Simulation summary

[r2SCAN] rhombohedral ZnMn3Cr8S16 [R3m, #160]: isochoric heat capacity (50 K) = 90 J/(mol K), isochoric heat capacity (100 K) = 291 J/(mol K), isochoric heat capacity (200 K) = 532 J/(mol K), isochoric heat capacity (298 K) = 613 J/(mol K), isochoric heat capacity (600 K) = 675 J/(mol K), isochoric heat capacity (1000 K) = 692 J/(mol K)
[r2SCAN] KSi [P-43n]: isochoric heat capacity (50 K) = 19.2 J/(mol K), isochoric heat capacity (100 K) = 32.8 J/(mol K), isochoric heat capacity (200 K) = 42.8 J/(mol K), isochoric heat capacity (298 K) = 46.2 J/(mol K), isochoric heat capacity (600 K) = 48.8 J/(mol K), isochoric heat capacity (1000 K) = 49.6 J/(mol K)
[r2SCAN] Al2CO [P-4m2]: isochoric heat capacity (50 K) = 2.8 J/(mol K), isochoric heat capacity (100 K) = 16.0 J/(mol K), isochoric heat capacity (200 K) = 46.4 J/(mol K), isochoric heat capacity (298 K) = 65.6 J/(mol K), isochoric heat capacity (600 K) = 88.4 J/(mol K), isochoric heat capacity (1000 K) = 95.2 J/(mol K)
[r²SCAN+U] monoclinic Ag2NiInF8 [P2/m, #10]: isochoric heat capacity (50 K) = 76 J/(mol K), isochoric heat capacity (100 K) = 151 J/(mol K), isochoric heat capacity (200 K) = 234 J/(mol K), isochoric heat capacity (298 K) = 265 J/(mol K), isochoric heat capacity (600 K) = 290 J/(mol K), isochoric heat capacity (1000 K) = 296 J/(mol K)
[r2SCAN] trigonal MgPdF6 [P-31c, #163]: isochoric heat capacity (50 K) = 22.4 J/(mol K), isochoric heat capacity (100 K) = 68.0 J/(mol K), isochoric heat capacity (200 K) = 128.8 J/(mol K), isochoric heat capacity (298 K) = 159.2 J/(mol K), isochoric heat capacity (600 K) = 187.2 J/(mol K), isochoric heat capacity (1000 K) = 195.2 J/(mol K)
[r²SCAN+rVV10] P2TeO7 [P-1]: isochoric heat capacity (50 K) = 27 J/(mol K), isochoric heat capacity (100 K) = 67 J/(mol K), isochoric heat capacity (200 K) = 124 J/(mol K), isochoric heat capacity (298 K) = 160 J/(mol K), isochoric heat capacity (600 K) = 214 J/(mol K), isochoric heat capacity (1000 K) = 235 J/(mol K)
[r²SCAN+rVV10] tetragonal Hg3BeSe4 [I-42m, #121]: isochoric heat capacity (50 K) = 88.8 J/(mol K), isochoric heat capacity (100 K) = 139.2 J/(mol K), isochoric heat capacity (200 K) = 174.4 J/(mol K), isochoric heat capacity (298 K) = 186.4 J/(mol K), isochoric heat capacity (600 K) = 196.0 J/(mol K), isochoric heat capacity (1000 K) = 198.4 J/(mol K)
[r2SCAN] orthorhombic Ca2InN [Cmcm, #63]: isochoric heat capacity (50 K) = 26.0 J/(mol K), isochoric heat capacity (100 K) = 53.6 J/(mol K), isochoric heat capacity (200 K) = 80.4 J/(mol K), isochoric heat capacity (298 K) = 89.6 J/(mol K), isochoric heat capacity (600 K) = 97.2 J/(mol K), isochoric heat capacity (1000 K) = 98.8 J/(mol K)
[r2SCAN] pyrochlore gadolinium stannate (Gd2Sn2O7): isochoric heat capacity (50 K) = 36 J/(mol K), isochoric heat capacity (100 K) = 94 J/(mol K), isochoric heat capacity (200 K) = 174 J/(mol K), isochoric heat capacity (298 K) = 214 J/(mol K), isochoric heat capacity (600 K) = 256 J/(mol K), isochoric heat capacity (1000 K) = 267 J/(mol K) [experiment: heat capacity = 214.4 J/(mol K) (powder, 298.15 K, adiabatic calorimetry)]
[r²SCAN+rVV10] orthorhombic InAl4Sb5 [Imm2, #44]: isochoric heat capacity (50 K) = 83 J/(mol K), isochoric heat capacity (100 K) = 148 J/(mol K), isochoric heat capacity (200 K) = 210 J/(mol K), isochoric heat capacity (298 K) = 230 J/(mol K), isochoric heat capacity (600 K) = 244 J/(mol K), isochoric heat capacity (1000 K) = 248 J/(mol K)
[r²SCAN+U] orthorhombic Mg3NiO4 [Cmmm, #65]: isochoric heat capacity (50 K) = 5.6 J/(mol K), isochoric heat capacity (100 K) = 37.6 J/(mol K), isochoric heat capacity (200 K) = 111.2 J/(mol K), isochoric heat capacity (298 K) = 149.6 J/(mol K), isochoric heat capacity (600 K) = 184.8 J/(mol K), isochoric heat capacity (1000 K) = 194.4 J/(mol K)
[r²SCAN+rVV10] orthorhombic CsLa2CuSe4 [Cmcm, #63]: isochoric heat capacity (50 K) = 94.4 J/(mol K), isochoric heat capacity (100 K) = 157.6 J/(mol K), isochoric heat capacity (200 K) = 187.2 J/(mol K), isochoric heat capacity (298 K) = 193.6 J/(mol K), isochoric heat capacity (600 K) = 198.4 J/(mol K), isochoric heat capacity (1000 K) = 199.2 J/(mol K)